DFT results

r2SCAN+D3(BJ) run on GaIn3Te4 [Pm], 2D slab, 1L finished: energy of cleavage = 0.24 J m⁻²
DFT-PBE run on ScFe2Co [R-3m] finished: computed bandgap energy = 0.00 eV
r2SCAN+rVV10 run on SbAsP2 [P212121] finished: computed bandgap energy = 0.00 eV
r2SCAN+rVV10 run on YKGeS4 [P21] finished: mean atomic volume = 24.8 A^3/atom
DFT-r2SCAN run on NaCl-type SrS, at 4 gigapascals finished: mean atomic volume = 25.9 A^3/atom; vs expt.: SrS (Fm-3m) at ambient pressure: volume 27.26 Å³/atom (diffraction)
DFT-PBEsol run on α-Ti, at 12 gigapascals finished: lowest ω_opt(Γ) (< 0 if imaginary) = 118.0 cm^-1, phonon-limited in-plane resistivity ρ_ab at 300 K = 46.23 μΩ-cm, 300 K lattice-scattering resistivity along c = 41.93 μΩ-cm, electron-phonon interaction constant lambda = 0.660, electron mean free path λ (300 K) = 2.741 nm; vs expt.: Ti (P63/mmc) at ambient pressure: electron–phonon coupling constant 0.38 (by McMillan's formula, from Tc and Debye temperature, mu* = 0.13); Ti (hexagonal, P63/mmc) at ambient pressure: resistivity 48 μΩ cm (single crystal, along c, 298 K); Ti (α, hexagonal close-packed, P63/mmc) at ambient pressure: resistivity 45.35 μΩ cm (single crystal, in the basal plane, 298 K)
r2SCAN+rVV10 run on HgPb2F6 [I4/mmm] finished: theoretical density = 9.00 g/cm³, cohesion energy = 3.63 eV atom⁻¹
DFT-PBE run on Hf2S3Se, 2D slab, uniaxial strain of +1.5% in the sheet plane, transverse to the shortest primitive vector (remark: without LO-TO splitting) finished: highest-frequency Γ mode without LO–TO splitting = 310 cm^-1
r2SCAN+D4 run on H7P3O5Cl2 [P1] finished: theoretical density = 1.80 g/cm³, energy above the lowest-energy combination of other phases = 80 meV per atom
DFT (LDA) run on MnGeCl6 [R3], 2D slab, 2-layer finished: largest atomic spin magnetic moment = 4.274 μB
MEAM (force field) run on hcp Y [P63/mmc], +0.5% biaxial strain in the (0001) plane finished: lowest ω_opt(Γ) (< 0 if imaginary) = 98.32 cm^-1
r2SCAN+rVV10 run on GaOsAc2 [Pmmn], (001) surface finished: work function φ = 2.39 eV
MACE-MPA-0 (machine-learned potential) run on HfMoWC2 [R3m] finished: lowest ω_opt(Γ) (< 0 if imaginary) = 87.24 cm^-1
DFT-r2SCAN run on Pt2Ti [Immm] finished: mean atomic volume = 15.2 A^3/atom
DFT-r2SCAN run on FeMnTl3Se4 [C2] finished: net magnetic moment μ = 0.00 μB/atom
DFT-HSE06 run on CuLi5S3 [Imm2] finished: computed direct band gap = 3.56 eV, theoretical density = 2.41 g/cm³, energy above the lowest-energy combination of other phases = 4 meV per atom
DFT-r2SCAN run on MnTlSe2 [I-4m2] finished: net magnetic moment μ = 1.00 μB/atom
optB86b-vdW run on Ir2La [Fd-3m] (remark: doubtful) finished: DOS within ~0.2 eV of E_F = 0.533 states/eV per atom
revTPSS run on zinc-blende CdS [F-43m], -3.6% biaxial strain in the (001) plane, other dimensions held finished: CBM effective mass = 0.14 m_e; vs expt.: unstrained CdS (wurtzite, P63mc): electron mass 0.205 m_e (single crystal, exciton magneto-absorption)
r2SCAN, of the electrons alone, at long wavelengths run on NiK2P2 [Cmcm] finished: refractive index = 2.697, Δn = 0.915
r2SCAN+rVV10 run on PtSn2S3Se3 [Cm], 2D slab, 1L finished: energy of cleavage = 0.29 J m⁻²
HSE06@PBE run on GeSi3 [P3m1], -1% biaxial strain in the (0001) plane finished: computed bandgap energy = 0.94 eV
DFT-PBE run on orthorhombic InAgS2 finished: theoretical density = 4.71 g/cm³, energy above the lowest-energy combination of other phases = 2 meV per atom, cohesion energy = 3.18 eV atom⁻¹; vs expt.: InAgS2 (chalcopyrite, I-42d): density 5 g/cm³ (low-temperature form)
PET-OMat-S (machine-learned potential) run on Al3GaP4 [P-43m] finished: average κ_L at 300 K = 41.65 W m-1 K-1, directionally averaged lattice thermal conductivity at 300 K without isotope scattering = 42.70 W m-1 K-1
DD-r2SCANH with spin-orbit coupling run on ZnLiNaSe2 [I-4m2] finished: computed bandgap energy = 3.01 eV
r2SCAN+U run on FeICl [I212121] finished: theoretical density = 3.40 g/cm³, energy above the lowest-energy combination of other phases = 54 meV per atom
VASP (PBEsol) run on CdTe doped to 10^19.3 cm⁻³ with lithium and grown at 1000 °C with the anion chemical potential a fraction 1 of the way from the anion-poor to the anion-rich limit finished: common logarithm of the number of holes per cubic centimeter = 19.35, acceptor energy level = 0.0498 eV, base-10 logarithm of the equilibrium solubility in cm⁻³ = 21.42, supersaturation of the dopant = -0.545 eV
DFT-PBE run on VSiC2 [P3m1], ↑↓↑↓ spin stacking of (0001) planes finished: theoretical density = 3.850 g/cm³, ⟨d_NN⟩ = 1.914 angstrom
DFT-r2SCAN run on Tl3BiAs2 [P3m1] finished: mean atomic volume = 28.9 A^3/atom
DFT-PBE run on FeCu4S10 [C2/m] finished: theoretical density = 4.31 g/cm³, energy above the lowest-energy combination of other phases = 73 meV per atom, cohesion energy = 3.45 eV atom⁻¹, electronic density of states at the Fermi level N(E_F) = 0.53 per eV per atom
r2SCAN, from the Fermi surface run on YPdIn2 [Cmcm] finished: directionally averaged Drude plasma energy = 3.67 eV
r2SCAN, of the electrons alone, at long wavelengths run on LuKS2 [R-3m] finished: refractive index = 2.128, Δn = 0.256